## hexagonal MoTe2 in P-6m2
rev-vdW-DF2 results
calculated electronic band gap: 0.76 eV
measured: MoTe2 (2H hexagonal, P63/mmc): band gap = 0.83 eV

## tetragonal Ba5Bi3O in I4/mcm
HSE06 results
calculated electronic band gap: 0.44 eV

## monoclinic Co8Rh3 in C2/m
BEEF-vdW results
calculated electronic band gap: 0.00 eV

## 1T-Se2Zr, structure relaxed with r2SCAN+rVV10
an optimally tuned hybrid with spin-orbit coupling results
calculated electronic band gap: 0.91 eV
measured: band gap = 1.12 eV (single crystal, optical absorption)

## Ba2RhIr3Sb4 in P-4m2
HSE06 results
calculated electronic band gap: 0.00 eV

## monoclinic Mg2Se3Sn2Te in Cm, ε_biax = -1% in the (100) plane
HSE06 results
calculated electronic band gap: 0.68 eV

## hexagonal P3YZn3 in P63/mmc
HSE06 results
calculated electronic band gap: 0.89 eV

## NaAsS2 in P21/c
revPBE+D3 results
calculated electronic band gap: 1.34 eV
measured: band gap = 2.23 eV

## monoclinic AuBa2Pd6Si in C2/m
r2SCAN results
calculated electronic band gap: 0.00 eV

## GeMn5, (100) film, film thickness ~7 Å
HSE12s results
calculated electronic band gap: 0.00 eV

## Ba2BiInO6 in Fm-3m
HSE06 results
calculated electronic band gap: 0.89 eV

## tetragonal Cu2PdSn in P4/mmm
HSE06 results
calculated electronic band gap: 0.00 eV